First-principles data

Compound  Symmetry  Case  experiment  Theory  Remark  Result
GaSe6Cl3  Cm, #8  -  -  rev-vdW-DF2  -  E_form -0.39 eV per atom
InBr3  C2/m, #12  2D slab, number of layers: 1  -  PET-MAD-S 1.6+D3(BJ) (machine-learned potential)  -  cleavage energy 0.21 J/m2
rutile ZnF2  -  shear strain of +1.5% between the [001] and [100] directions  unstrained ZnF2 (P42/mnm): band gap = 7.0 eV  PBE+D3(BJ)  -  theoretical minimum direct energy gap 3.440 eV
LiTi3N4  Pm-3m, #221  -  -  r²SCAN  -  crystal density 4.72 g/cm³; E_coh 6.02 eV per atom; electronic DOS g(EF) 0.145 per eV per atom
Cr3FeSi4  R3, #146  +3.6% (0001) biaxial strain  -  PBE  doubtful  energy difference ΔE with respect to the unstrained lattice 34.93 meV atom⁻¹
orthorhombic Ta3N5  -  -3.6% (001) biaxial strain  -  PBE  -  harmonic average of the effective mass of holes over crystal directions 0.513 m_0; energy difference ΔE with respect to the unstrained lattice 54.12 meV atom⁻¹; average in-plane normal stress (+ tensile, − compressive) -18.75 GPa
KCdF3  Im-3, #204  -  -  PBE  -  crystal density 4.01 g/cm³; energy relative to competing phases 7 meV atom⁻¹; E_coh 3.46 eV per atom
Na2MnSnSe4  I-4  -  -  r²SCAN  -  largest atomic magnetic moment 4.28 μ_B; magnetization 0.00 T; min(E_non-FM) − EFM -8 meV per magnetic atom
Pb2HfTiO6  P4mm, #99  -  -  PBEsol  -  V/N 13.3 Å³/atom
ordered Ge0.25Si0.75  P-4m2, #115  +2.4% (110) biaxial strain  -  PBE  -  energy difference ΔE with respect to the unstrained lattice 11.29 meV atom⁻¹; average in-plane normal stress (+ tensile, − compressive) 3.440 GPa
YAlO3  Pnma  (100) surface, 10.7 Å film  -  HSE06@PBE  -  theoretical E_gap 5.24 eV
TaPt6Sb  P21/m, #11  -  -  r2SCAN, from the Fermi surface  -  mean intraband plasma frequency 2.79 eV
MnPtBr6  R-3  -  -  r2SCAN+U+rVV10  -  electron DOS mass 4.14 m_0; smallest splitting between the lowest and next conduction bands near the conduction band minimum 0.01 eV; effective electron mass mn* in the direction of lowest mass 1.92 m_0; maximum directional electron effective mass 3.31 m_0; CB to CB+1 separation ΔE at the CBM k-point 0.12 eV; valence-band DOS effective mass 6.60 m_0
CaThPt3  Cmmm, #65  -  -  r2SCAN+rVV10  -  crystal density 13.34 g/cm³; energy relative to competing phases 22 meV atom⁻¹; E_coh 6.53 eV per atom; electronic DOS g(EF) 0.31 per eV per atom
WOBr4  I4, #79  -  -  r2SCAN+rVV10  -  net magnetization 0.00 μB per atom
LaGeSi  I41md, #109  -  -  r²SCAN  -  crystal density 5.77 g/cm³; electronic DOS g(EF) 0.50 per eV per atom
MgZrIr2  Fm-3m, #225  -  -  r²SCAN  -  elastic shear modulus 97 GPa; elastic modulus 249 GPa
BaNi5Sb3  Cmcm, #63  -  -  PBE  -  a-axis lattice constant 4.090 Å; unit-cell parameter b 12.94 Å; c 12.65 Å
NaLaCrRuO6  P21, #4  -  -  r2SCAN+U  -  crystal density 5.96 g/cm³; energy relative to competing phases 2 meV atom⁻¹
AuAg2Sn  P-6m2, #187  -  -  PBEsol  -  single-crystal elastic constant C13 82.76 GPa; single-crystal elastic constant C33 150.1 GPa; single-crystal elastic constant C44 9.14 GPa; direction-averaged ωp 8.254 eV; ħω_p,ab 8.654 eV; intraband plasma frequency ωp (E ∥ c) 7.388 eV
ZnTaF6  R-3m  -  -  HSE06  -  V/N 21.6 Å³/atom
BN  F-43m, #216  -  Poisson's ratio = 0.12 (cubic, polycrystal, 298 K), longitudinal speed of sound = 16365 m/s (cubic, polycrystal, sintered single-phase compact), transverse speed of sound = 10780 m/s (zincblende, orientational average, from measured elastic moduli), Debye temperature = 1700 K (zincblende, derived from infrared spectrum, infrared spectroscopy)  PET-OMAD-S (machine-learned potential)  -  νH 0.146; longitudinal acoustic velocity (polycrystalline average) 15.20 km s⁻¹; polycrystalline shear wave velocity 9.784 km s⁻¹; Debye temperature derived from elastic moduli 1774 K
LiI  Fm-3m, #225  -  band gap = 6.1 eV (rock salt, mostly low-temperature values)  PBE0@PBE  -  theoretical E_gap 5.96 eV
PtTeIBr  P21/m, #11  -  -  optB86b-vdW  -  interlayer slip barrier per unit area 9.97 meV/Å²; sliding energy barrier (higher value if there are two interlayer gaps) 9.97 meV/Å²
ordered Nb0.5Ta0.5C  P4/nmm, #129  -  -  PET-OMAD-S (machine-learned potential)  -  frequency of the lowest Γ-point optical mode (negative values denote imaginary frequencies) 102.0 cm⁻¹
Hf2ZrS5Te  Cm, #8  2D slab, number of layers: 1  -  PBE+D3(BJ)  -  cleavage energy 0.38 J/m2
Cu2O  Pn-3m  -  band gap = 2.17 eV (0 K)  rSCAN  -  theoretical minimum direct energy gap 0.680 eV
LiMnVO4F  P-1  -  -  r2SCAN+U  -  crystal density 3.40 g/cm³; energy relative to competing phases 23 meV atom⁻¹
TaNbVN3  P3  neutral V vacancy, 36-atom cell  -  PBEsol  -  electronic density of states near the Fermi level (within about 0.4 eV) 0.250 states/eV per atom
beta-H2NiO2  -  neutral O monovacancy, +0.75% biaxial strain in the (0001) plane, 45-atom supercell  -  rev-vdW-DF2  -  mean outward relaxation of the nearest neighbours around the defect -1.051 Å; maximum host-atom displacement 1.051 Å
AlN  Fm-3m, #225  -  AlN (P63mc): cohesive energy = 5.85 eV per atom (with the zero-point energy taken out); AlN (wurtzite, P63mc): density = 3.25 g/cm³ (300 K)  r2SCAN+rVV10  -  crystal density 4.15 g/cm³; E_coh 5.80 eV per atom
rock-salt CdO  -  +1.5% (111) biaxial strain  -  PBEsol  doubtful  electronic density of states near the Fermi level (within about 0.2 eV) 0.046 states/eV per atom